DFT results

compound  space group  case  theory  remark  result  measured
Ba$_{2}$LaTaO$_{6}$  P2$_{1}$/c  -  PET-MAD-S 1.6 (machine-learned potential)  -  cell volume per atom 16.2 A^3/atom  -
La$_{2}$SiO$_{5}$(100) with an Al(111) overlayer  -  -  r2SCAN+rVV10 with HSE06 band edges  this method failed a lab check: a barrier's change between two metals on one substrate  E$_{c}$ − E$_{F}$ at the interface 2.01 eV; E$_{F}$ − E$_{v}$ at the interface 4.23 eV  -
Ba$_{2}$PtCuBi$_{2}$  P$\bar{6}$m2  -  PET-MAD-S 1.6 (machine-learned potential)  -  cell volume per atom 31.2 A^3/atom  -
Zn$_{2}$WO$_{4}$  C2/c  Re$_\text{W}$ defect  r2SCAN with HSE06 band edges  -  no. of unpaired electrons for defect charge +1 0.00; no. of unpaired electrons for defect charge 0 1; no. of unpaired electrons for defect charge -1 2  -
Mg$_{2}$SiO$_{4}$  I$\bar{4}$2d  neutral Si$_\text{i}$ defect, 56-atom supercell  HSE06  -  maximum atomic displacement in the host lattice 1.074 Å  -
a-O$_{66.67}$Te$_{33.33}$  -  F$_\text{i}$ defect, average over sites  HSE06  this method failed its lab check; a learned potential made the glass  transition level ε(0/-) measured from the VBM 0.79 eV; transition level ε(0/-) measured down from the CBM 3.14 eV  -
Y$_{2}$GeRuO$_{8}$  C2  -  r2SCAN and HSE06  -  static ε$_{r}$ 36.1  -
Pd$_{12}$Cu$_{3}$In  P4/mmm  -  r2SCAN  -  L* value 85; CIE a* 1; CIELAB b* 3; C* value in CIELAB color space 3  -
Sr  Fm$\bar{3}$m  (110) facet, top layer Sr, then Sr  r2SCAN  -  surface energy γ 0.42 J/m^2  -
Pnma Sr2Si(100) on Pnma GdAlO3(110)  -  -  r2SCAN+rVV10 with HSE06 band edges  4f levels left out  ΔE$_{v}$ (Sr$_{2}$Si relative to GdAlO$_{3}$) 3.93 eV; ΔE$_{c}$ (Sr$_{2}$Si relative to GdAlO$_{3}$) -2.11 eV  -
Pd6Zn2Si  P-62m  -  r2SCAN  -  real part of the dielectric constant at a wavelength of 633 nm -9.6; imaginary part of the dielectric function at 633 nm 15  -
U2Ti  P6/mmm  (10-10) surface, ending in half a plane of Ti over U  r2SCAN  -  outward relaxation of surface Ti atoms relative to the slab center -0.12 Å  -
Na$_{3}$LaBi$_{2}$S$_{6}$  C2/m  -  r2SCAN  -  magnitude of e²qQ/h at the Bi site 3.36 MHz; highest NQR transition frequency for Bi 0.549 MHz  -
V$_{6}$AuSn  Amm2  Mössbauer hyperfine parameters of 119Sn  r2SCAN  -  Sn IS vs. CaSnO$_{3}$ or SnO$_{2}$ 1.51 mm/s; ΔE$_{Q}$(Sn) -0.16 mm/s; V$_{zz}$(Sn) 1.83 ×10²¹ V/m²; asymmetry parameter of the electric field gradient at Sn 0.63  -
CeZn$_{5}$  P6/mmm  -  r2SCAN  -  abs. cross section per particle volume (small sphere in water, 400–700 nm) 14 μm²/μm³; abs. cross section per particle volume (small sphere in water, 700–1350 nm) 4.4 μm²/μm³  -
La$_{2}$GeI$_{2}$  R$\bar{3}$m  As$_\text{Ge}$ defect, in the growth limit that most favours this defect  r2SCAN+rVV10 with HSE06 band edges  Its formation energy is below zero at every Fermi level, so either the crystal takes up this defect in bulk, or a competing phase that would limit it isn't listed  midgap formation energy -0.52 eV  -
Ba$_{2}$MgAu$_{4}$Ga$_{3}$  P$\bar{4}$m2  -  r2SCAN  -  V$_{zz}$(Ba) -2.88 ×10²¹ V/m²; asymmetry parameter of the electric field gradient at Ba 0.13; magnitude of e²qQ/h at the Ba site 16.5 MHz; highest NQR transition frequency for Ba 8.25 MHz; V$_{zz}$(Mg) 1.36 ×10²¹ V/m²; asymmetry parameter of the electric field gradient at Mg 0.00  -
MgBeSi2As4  I-4  -  r2SCAN  -  electron Fröhlich coupling constant 0.169; E$_{b}$ (electron polaron) 8.3 meV; electron polaron effective mass 0.40 mₑ; Fröhlich α (holes) 0.212; binding energy of the hole polaron 10 meV  -
BaAg$_{2}$GeTe$_{3}$Se  P1  -  r2SCAN+rVV10  -  minimum Ge–Se interatomic distance 2.37 Å; minimum Ge–Te interatomic distance 2.59 Å; minimum Ag–Se interatomic distance 2.62 Å; minimum Ag–Te interatomic distance 2.71 Å; minimum Ba–Se interatomic distance 3.46 Å  -
PdAl$_{3}$  Pnma  (100) facet, film 6.7 angstroms in thickness  PBEsol  -  DOS within ~0.2 eV of E$_{F}$ 0.211 states/eV per atom  -
GeTaF$_{7}$  P2$_{1}$  -  r2SCAN+rVV10  -  effective mass of electrons 9.00 mₑ  -
BaYCuO$_{3}$  Cmcm  -  r2SCAN shifted to the HSE06 gap  -  index of refraction along a at a wavelength of 589 nm 2.11; n$_{b}$(589 nm) 2.05; refractive index at 589 nm for light polarized along c 2.00  -
Y2Sc3Sn4  P21/c  -  r2SCAN  -  shear elastic modulus 44.7 GPa; Young modulus 111 GPa; negative ratio of transverse to axial strain 0.24; mass per unit volume 5.77 g/cm3; modulus of hydrostatic compression 72.3 GPa; A$_{U}$ 0.26  -
Y2Bi12PtRuO24  P1  -  r2SCAN  the magnetic order is undecided  net magnetic moment μ 0.00 μB per atom  -
ZrPd  P4/nmm  same cell size and shape as TaPd  r2SCAN  -  lowest ω$_{opt}$(Γ) (< 0 if imaginary) 140.3 cm⁻¹  -
Li3TmBi2Se6  C2/m  -  HSE06  4f levels left out  computed bandgap 2.20 eV  -
TbFeO3  Pnma  -  r2SCAN+U  -  E$_{f}$ -2.89 eV/atom  formation enthalpy -1372 kJ/mol (298.15 K, solid-state electrochemical cells and DSC)
SrZrF$_{6}$  Cmme  Sr$_\text{i}$ defect  DD-RSH-CAM  further charges may be stable  transition level ε(2+/+) measured from the VBM 9.44 eV; transition level ε(2+/+) measured down from the CBM 3.14 eV  -
Li2TaNbO6  P4mm  -  r2SCAN  -  effective mass of electrons 0.54 mₑ  -
AgCuHgGeTe$_{4}$  I$\bar{4}$  -  r2SCAN  -  lowest ω$_{opt}$(Γ) (< 0 if imaginary) 27.52 cm⁻¹  -
Ba$_{3}$As$_{2}$S$_{8}$  P2$_{1}$/c  -  r2SCAN+rVV10  -  mean energy of the filled sulfur 3p states measured from the valence band edge -1.86 eV  -
Rb$_{3}$Ac(BO$_{3}$)$_{2}$  P$\bar{3}$m1  -  r2SCAN  has imaginary modes  wavenumber of the most imaginary phonon mode -26 cm⁻¹; phonon cutoff frequency 1306 cm⁻¹; highest Γ-point LO phonon wavenumber 1304 cm⁻¹  -